{"formula": "hcp Fe", "sg": "P63/mmc", "xc": "PET-OMAD-S (machine-learned potential)", "lowest zone-center optical phonon frequency (negative if imaginary) [cm^-1]": 246.9, "average linear thermal expansion coefficient at 300 K [×10⁻⁶ K⁻¹]": 8.819, "CTE perpendicular to c at 300 K [×10⁻⁶ K⁻¹]": 6.068, "c-axis coefficient of thermal expansion (CTE) at 300 K [×10⁻⁶ K⁻¹]": 14.32, "Grüneisen constant γ at 300 K": 2.176, "heat capacity at 300 K under constant pressure [J/(mol K)]": 22.40, "measured": "Fe (Im-3m): linear thermal expansion coefficient = 11.8 10⁻⁶/K (298 K), linear thermal expansion coefficient = 11.8 10⁻⁶/K (average value), Grüneisen parameter = 1.7 (298 K, from compiled expansion); Fe (bcc, Im-3m): linear thermal expansion coefficient = 11.8 10⁻⁶/K (293 to 313 K); Fe (α, bcc, Im-3m): heat capacity = 25 J/(mol K) (298 K)"}
{"formula": "TiNb5Ru10B4", "sg": "P4/m", "xc": "r2SCAN", "E above hull [meV/atom]": 0.0, "cohesive energy [eV atom⁻¹]": 6.80, "DOS at the Fermi level [per eV per atom]": 0.24, "unrenormalised electronic heat capacity coefficient [mJ/(mol K²)]": 11.6, "D_calc [g/cm3]": 9.92}
{"formula": "L12 TiCo3", "sg": "Pm-3m", "xc": "PBEsol+DMFT", "electronic specific heat coefficient C_el/T [mJ/(mol K²)]": 24.808}
{"formula": "TmNiAl2", "sg": "Cmcm", "xc": "r2SCAN", "E above hull [meV/atom]": 0.0, "DOS at the Fermi level [per eV per atom]": 0.39, "unrenormalised electronic heat capacity coefficient [mJ/(mol K²)]": 3.64, "D_calc [g/cm3]": 6.86}